La3AlCrSe7 (space group P1) (at 300 K) was studied in r²SCAN+rVV10, where its frequency at 50% cumulative lattice thermal conductivity equals 28 cm-1 and its frequency at 90% cumulative lattice thermal conductivity equals 91 cm-1.
Ba(O₂)F (space group #8) was studied in r2SCAN, where its bulk elastic modulus equals 30 GPa.
Mobile electrons in pyrochlore Lu₂Ge₂O₇ was studied in r²SCAN with spin–orbit coupling, where its 900 K Seebeck coefficient when doped to 1e+18 carriers per cubic centimeter equals -496 μV K⁻¹, its 900 K Seebeck coefficient when doped to 1e+19 carriers per cubic centimeter equals -300 μV K⁻¹ and its 900 K Seebeck coefficient when doped to 1e+20 carriers per cubic centimeter equals -127 μV K⁻¹.
Within r2SCAN, LuTiO₃Cl (space group #12) (600 K) is found to have a median mean free path of heat carriers of 8.4 nm, a median vg (heat carriers) of 2.6 km/s and a median τ of heat-carrying phonons of 3.3 ps.
Within r²SCAN+rVV10, melt-quenched amorphous IGTO (Sn:In:Ga = 43:33:24) (remark: a learned potential made the glass; this method failed its lab check; its conductivities tend to be low) is found to have an Allen–Feldman thermal conductivity κAF at room temperature of 0.820 W/m-K and a thermal diffusivity (300 K) of 0.328 mm²/s.
the (100) Fe₄ZnGa surface (space group #12) (film thickness 3.5 Å) was studied in PBEsol+DMFT, where its computed E_gap equals 0.0 eV.
AgCuAl₄ (space group #124) was studied in HSE06, where its lowest zone-center optical phonon frequency (negative if imaginary) equals 59.15 cm-1.
CuAlSnS₄ (space group #82) was studied in HSE06 (remark: without LO-TO splitting), where its highest-frequency Γ mode without LO–TO splitting equals 432 cm-1.
MgIn2Te4 (space group P-42m) was studied in PET-OMat-S (machine-learned potential) (remark: without LO-TO splitting), where its highest-frequency Γ mode without LO–TO splitting equals 244 cm-1.
Bi₂CuFeO₆ (space group #14) was studied in r²SCANh, where its computed smallest valence-to-conduction band separation at the same k-point equals 1.18 eV, its density equals 9.09 g/cm3 and its ΔE vs. competing phases equals 76 meV atom⁻¹.
Within r2SCAN, Ta₃Mn₃Ir₃Al₂Tl (space group #44) ((001) plane strained biaxially by -2.25%, remaining dimensions unchanged) is found to have a lowest zone-center optical phonon frequency (negative if imaginary) of 102.5 cm-1.
Within r2SCAN, a Ni dopant on a vanadium site (Ni_V) in TiVCl₆ (space group #12) (substituted fraction x = 1/4) is found to have a total spin moment ms of the cell of 1 μ_B and a largest local spin magnetic moment μ_spin of 2.238 μ_B.
Within r²SCAN0, orthorhombic LuFeO3 (space group Pnma) is found to have a computed E_gap of 5.2 eV. Experimentally, it has an optical gap of 2.06 eV (taking the gap as direct, at an unstated temperature, from a Tauc plot of absorbance, on a powder).
Within r²SCAN+D3(BJ), Pt₃ZrTeSe₇ (space group #156) (pressure: 2 GPa) is found to have a volume strain εV of -5.338 %.
Within r²SCAN+rVV10, BaSrGaGeN (space group P21/m) (at 600 K) is found to have a 50% thermal conductivity accumulation frequency at 100 nm grain size of 52 cm-1 and a 90% thermal conductivity accumulation frequency at 100 nm grain size of 108 cm-1.
Y₃Ni₂In₃ (space group #189) was studied in r2SCAN, where its unscreened Drude plasma frequency ħω_p equals 3.74 eV, its lowest unscreened intraband plasma energy over electric-field directions equals 2.89 eV, its lowest plasmon frequency equals 13.24 eV, its −ε1/ε2 at 633 nm equals 0.19, its solar absorptance αs (opaque) equals 40 % and its fraction of daylight transmitted by a 10-nm-thick film equals 28 %.
CaAu₆Al₄ (space group #187) was studied in r2SCAN, where its imaginary part of the dielectric constant due to interband transitions at 0.5 eV equals 91, its imaginary part of the dielectric constant due to interband transitions at 0.75 eV equals 77, its imaginary part of the dielectric constant due to interband transitions at 1 eV equals 55, its imaginary part of the dielectric constant due to interband transitions at 1.25 eV equals 33, its imaginary part of the dielectric constant due to interband transitions at 1.5 eV equals 25 and its imaginary part of the dielectric constant due to interband transitions at 2 eV equals 18.
Within r²SCAN with HSE06 band edges, Tb on Zn's site in wurtzite ZnSe (space group P63mc) (remark: 4f levels left out) is found to have a (+1/0) thermodynamic transition level above the valence band edge of 2.43 eV and a (+1/0) thermodynamic transition level below the conduction band edge of 0.02 eV.
Within r2SCAN, CsK₃Mg₂Sn₂ (space group #6) is found to have a ΔE_hull of 12 meV atom⁻¹, an atomization energy per atom of 1.88 eV/atom, a density of 2.68 g/cm3 and a formation enthalpy with spin-orbit coupling of -0.238 eV/atom.
Pb₃MnBi₂O₉ (space group #164) was studied in TM, where its heat of formation equals -1.2 eV/atom.
Sr₂Ca₂Ru₄SiGe₃ (space group #107) was studied in r2SCAN, where its average volume per atom equals 22 Å³ per atom.
Within r2SCAN, Cu₆NbVSe₈ (space group #111) is found to have a ΔE_hull of 0.0 meV atom⁻¹, an atomization energy per atom of 4.01 eV/atom and a density of 5.41 g/cm3.
Interstitial H in MgZn3S4 (space group P-43m) was studied in HSE06, where its (+1/-1) thermodynamic transition level above the valence band edge equals 2.33 eV and its (+1/-1) thermodynamic transition level below the conduction band edge equals 1.24 eV.
Within r2SCAN, the (100) Sr₂IrO₅ surface (space group #62) (outermost layer a half layer of O, subsurface Sr, O and SrIrO₂) is found to have a computed band gap energy at the crystal face of 0.34 eV.
Within HSE06, Cu₃VSeS₃ (space group #160) is found to have a computed smallest valence-to-conduction band separation at the same k-point of 2.28 eV and a computed band gap with SOC of 1.90 eV.
La₂GaSn₂ (space group #12) was studied in r2SCAN, where its imaginary part of the dielectric constant due to interband transitions at 0.5 eV equals 35, its imaginary part of the dielectric constant due to interband transitions at 0.75 eV equals 28, its imaginary part of the dielectric constant due to interband transitions at 1 eV equals 25, its imaginary part of the dielectric constant due to interband transitions at 1.25 eV equals 24, its imaginary part of the dielectric constant due to interband transitions at 1.5 eV equals 20 and its imaginary part of the dielectric constant due to interband transitions at 2 eV equals 22.
Within r2SCAN, MnCoGa (space group #107) is found to have an ε_misfit on Si(001) (best match with symmetry retained) of 10.6 %, a minimum matching area on Si(001) within 2% lattice mismatch of 74 Å², a misfit strain for the best simple symmetry-preserving match to Si(001) of 10.6 % and a misfit strain for the best simple lattice match to Si(001) of 10.6 %.
Within r2SCAN, SrPtSn (space group Pnma) is found to have a strontium electric field gradient (Vzz) of 3.42 ×10²¹ V/m², an asymmetry parameter of the electric field gradient at Sr of 0.29, a Sr quadrupolar coupling constant CQ (absolute value) of 25.2 MHz, a maximum strontium nuclear quadrupole resonance (NQR) frequency of 4.17 MHz, a tin electric field gradient (Vzz) of 7.21 ×10²¹ V/m² and an asymmetry parameter of the electric field gradient at Sn of 0.87.
Within r²SCAN+rVV10, melt-quenched amorphous germanium-antimony-tellurium (32 at.% Ge, 37 at.% Sb and 31 at.% Te) (remark: a learned potential made the glass) is found to have a density of 5.744 g/cm3, an E-modulus of 30.411 GPa, a mean coordination of 3.117, an avg. bond length of 2.739 Å and an E_form of 0.099 eV/atom.
K₃LiPb₂O₆ (space group #12) was studied in r2SCAN, where its ΔE_hull equals 0.0 meV atom⁻¹, its atomization energy per atom equals 3.69 eV/atom, its density equals 5.94 g/cm3 and its formation enthalpy with spin-orbit coupling equals -1.415 eV/atom.
Within r2SCAN, a neutral Rh vacancy (V_Rh) in Y₄RhAl (space group #216) (in the rhodium-rich limit) is found to have a formation energy of the unrelaxed defect of 2.67 eV and a net magnetic moment change Δμ of 0.0 μ_B.
Within DD-r²SCANH with spin-orbit coupling, AgAuAl₂O₄ (space group #187) is found to have a computed E_gap of 1.6 eV.